formula; space group; system; functional; remark; result; lab value
amorphous Sb32Ge25Ga13Se30; -; -; r²SCAN+rVV10; a learned potential made the glass; "phonon entropy at 300 K 4.94 k_B per atom; zero-point energy 25.0 meV atom⁻¹"; -
NH4Ni(HCO2)Cl2; C2/c, #15; -; r²SCAN+U+rVV10; -; "phonon entropy S_ph(50 K) 18 J/(mol K); phonon entropy S_ph(100 K) 60 J/(mol K); phonon entropy S_ph(200 K) 140 J/(mol K); phonon entropy S_ph(298 K) 200 J/(mol K); phonon entropy S_ph(600 K) 329 J/(mol K); phonon entropy S_ph(1000 K) 444 J/(mol K)"; -
hexagonal FeGe; P6/mmm, #191; -; PBEsol+DMFT; -; Sommerfeld constant 52.00 mJ/(mol K²); FeGe (P213): Sommerfeld coefficient 10.6 mJ/(mol K²) (at low temperatures, from the heat capacity, on single crystals)
Ti5In4; I4/mmm, #139; -; r2SCAN meta-GGA; -; "energy above the convex hull 76 meV atom⁻¹; cohesive energy 3.84 eV atom⁻¹; DOS(E_F) 0.55 per eV per atom; bare Sommerfeld coefficient 11.61 mJ/(mol K²); ρ 6.76 g/cc"; -
YAg3Cl7; Cm, #8; -; r²SCAN+rVV10; -; "energy above the convex hull 66 meV atom⁻¹; cohesive energy 3.43 eV atom⁻¹; DOS(E_F) 0.42 per eV per atom; bare Sommerfeld coefficient 10.8 mJ/(mol K²); ρ 3.96 g/cc"; -
C54 TiSi2; -; -; PBEsol+DMFT; -; Sommerfeld constant 2.901 mJ/(mol K²); Sommerfeld coefficient 3.36 mJ/(mol K²) (face-centred orthorhombic, single crystal, low-temperature heat capacity)
ScPtAlSi; Cmc21; -; r2SCAN meta-GGA; -; "energy above the convex hull 89 meV atom⁻¹; cohesive energy 5.47 eV atom⁻¹; DOS(E_F) 0.25 per eV per atom; bare Sommerfeld coefficient 2.32 mJ/(mol K²); ρ 7.53 g/cc; ΔE_f with SOC -0.975 eV atom⁻¹"; -
La5Co2Ni; I4/mcm, #140; -; r2SCAN meta-GGA; -; "energy above the convex hull 117 meV atom⁻¹; cohesive energy 4.22 eV atom⁻¹; DOS(E_F) 0.78 per eV per atom; bare Sommerfeld coefficient 14.72 mJ/(mol K²); ρ 7.01 g/cc"; -
BaNi4As2; Cmmm; -; r2SCAN meta-GGA; -; "energy above the convex hull 67 meV atom⁻¹; cohesive energy 4.25 eV atom⁻¹; DOS(E_F) 0.76 per eV per atom; bare Sommerfeld coefficient 12.53 mJ/(mol K²); ρ 7.24 g/cc"; -
hexagonal Ge2Sb2Te5; -; -; r²SCAN+rVV10; -; "energy above the convex hull 29 meV atom⁻¹; cohesive energy 2.99 eV atom⁻¹; DOS(E_F) 0.06 per eV per atom; bare Sommerfeld coefficient 1.26 mJ/(mol K²); ρ 6.27 g/cc; ΔE_f with SOC -0.070 eV atom⁻¹"; density 6.441 g/cm³ (trigonal, X-ray density), formation enthalpy -96.16 kJ/mol (layered tetradymite-like, 298 K, silver-saturated, extrapolated from 455-505 K, EMF of galvanic cells)
CaBiSbO6; P-31c, #163; -; r2SCAN meta-GGA; -; "phonon entropy S_ph(50 K) 13.5 J/(mol K); phonon entropy S_ph(100 K) 45.9 J/(mol K); phonon entropy S_ph(200 K) 116.1 J/(mol K); phonon entropy S_ph(298 K) 177.3 J/(mol K); phonon entropy S_ph(600 K) 311.4 J/(mol K); phonon entropy S_ph(1000 K) 421.2 J/(mol K)"; -
Mo2O3; R-3c; +2% uniaxial strain along [11-20], other dimensions held; PBEsol+DMFT; -; Sommerfeld constant 1.180 mJ/(mol K²); -